Formula; Space group; Functional; Result; expt.
C8H12ClNO2; Cc; r2SCAN+rVV10; "magnitude of CQ(Cl) 6.30 MHz; highest-frequency Cl NQR line 3.30 MHz"; -
MoTa2Ti3B4; Amm2; r²SCAN; "magnitude of CQ(Mo) 1.57 MHz; highest-frequency Mo NQR line 0.471 MHz"; -
Ba2Ni2Sn2N; C2/m; r²SCAN; "magnitude of CQ(Ni) 10.5 MHz; highest-frequency Ni NQR line 5.95 MHz; Vzz(Sn) 7.50 ×10²¹ V/m²; EFG asymmetry parameter η at the Sn site 0.36; Vzz(N) -1.66 ×10²¹ V/m²; EFG asymmetry parameter η at the N site 0.38"; -
C8H8CuF6N4Sb; P-1; r2SCAN+rVV10; "magnitude of CQ(Sb) 12.7 MHz; highest-frequency Sb NQR line 3.71 MHz"; -
In2Nb6Ti; C2/m; r²SCAN; "magnitude of CQ(In) 141 MHz; highest-frequency In NQR line 23.4 MHz"; -
ordered Ba0.5Ca0.5Se; R-3m; r2SCAN+rVV10; "magnitude of CQ(Ca) 0.562 MHz; highest-frequency Ca NQR line 0.121 MHz; Vzz(Se) -0.63 ×10²¹ V/m²; EFG asymmetry parameter η at the Se site 0.00"; -
ThCr2Si2-type Zn2BaP2; -; r²SCAN; "magnitude of CQ(Zn) 0.919 MHz; highest-frequency Zn NQR line 0.276 MHz; Vzz(P) -0.53 ×10²¹ V/m²; EFG asymmetry parameter η at the P site 0.00"; -
CoNiAc2O6; R-3; r2SCAN+U; "magnitude of CQ(O) 6.86 MHz; highest-frequency O NQR line 2.05 MHz"; -
Hg3AsS4Br; P6_3mc; r²SCAN; "magnitude of CQ(Br) 28.3 MHz; highest-frequency Br NQR line 14.2 MHz"; -
NpLiRbTe3; Cmcm; r2SCAN+rVV10; "magnitude of CQ(Li) 0.036 MHz; highest-frequency Li NQR line 0.020 MHz"; -
Pd3NiTi2ZrAs4; Pm; r²SCAN; "magnitude of CQ(Ni) 3.79 MHz; highest-frequency Ni NQR line 1.91 MHz"; -
Bi2PdMg2; Ibam; r²SCAN; "magnitude of CQ(Pd) 51.3 MHz; highest-frequency Pd NQR line 13.9 MHz; Vzz(Bi) -23.4 ×10²¹ V/m²; EFG asymmetry parameter η at the Bi site 0.04; magnitude of CQ(Bi) 239 MHz; highest-frequency Bi NQR line 39.8 MHz"; -
AuPtMgLa; R3m; r²SCAN; "magnitude of CQ(Mg) 12.3 MHz; highest-frequency Mg NQR line 3.68 MHz"; -
SrCaAg2; Amm2; r²SCAN; "magnitude of CQ(Ca) 0.674 MHz; highest-frequency Ca NQR line 0.140 MHz"; -
pucherite (VBiO4); -; r²SCAN; "magnitude of CQ(V) 4.59 MHz; highest-frequency V NQR line 0.949 MHz"; VBiO4 (C2/c): quadrupole coupling = 4.97 MHz (for V, for ⁵¹V, by solid-state nuclear magnetic resonance, on a polycrystal)
BaSr2Au4; I-42d; r²SCAN; "magnitude of CQ(Sr) 7.45 MHz; highest-frequency Sr NQR line 1.14 MHz"; -